Mg2SnO4 [Cmc21] by SevenNet-0 (machine-learned potential) => volume 11.1 A^3/atom
α-tin tungstate by r2SCAN+rVV10 => volume 13.5 A^3/atom; vs experiment: volume = 13.65 Å³/atom (diffraction)
CsNaGa2Cl8 [R-3] by r2SCAN+rVV10 => volume 27.5 A^3/atom
CdBeSeTe [I2_12_12_1, orthorhombic] by LDA => volume 23.7 A^3/atom
MgCu2O3 [Pmmn, orthorhombic] by r2SCAN+rVV10 => volume 9.8 A^3/atom; vs experiment: volume = 9.94 Å³/atom (diffraction)
Pb2ScAlSe5 [Cmc21] by r2SCAN+rVV10 => volume 25.6 A^3/atom
PaIn3Ba2Te6 [C2/m, monoclinic] by r2SCAN+rVV10 => volume 38.1 A^3/atom
Cd2I3Br [Pmm2, orthorhombic] by r2SCAN+rVV10 => volume 38.5 A^3/atom
ZrN2I4 [P-1] by r2SCAN+rVV10 => volume 35.2 A^3/atom
Ga2Ca2O5 [Ima2, orthorhombic] by HSE06 => volume 12.1 A^3/atom
C10H6Cl2N2S2 [P-1, triclinic] by r2SCAN+D3(BJ)-ATM => volume 12.5 A^3/atom; vs experiment: volume = 12.72 Å³/atom (153 K, diffraction)
Zn2BeS3 [Imm2, orthorhombic] by optPBE-vdW => volume 18.3 A^3/atom
Nb3Au [Pm-3n] by GGA-PBEsol => volume 17.3 A^3/atom; vs experiment: volume = 17.66 Å³/atom (diffraction)
pararammelsbergite (nickel diarsenide) by r²SCAN => volume 16.0 A^3/atom; vs experiment: volume = 15.86 Å³/atom (diffraction)
In4PSb3 [I-42m, tetragonal] by GGA-PBEsol => volume 32.1 A^3/atom
GaAlTi4O2 [P-3m1, trigonal], 2 + 2 superlattice by SevenNet-0 (machine-learned potential) => volume 13.1 A^3/atom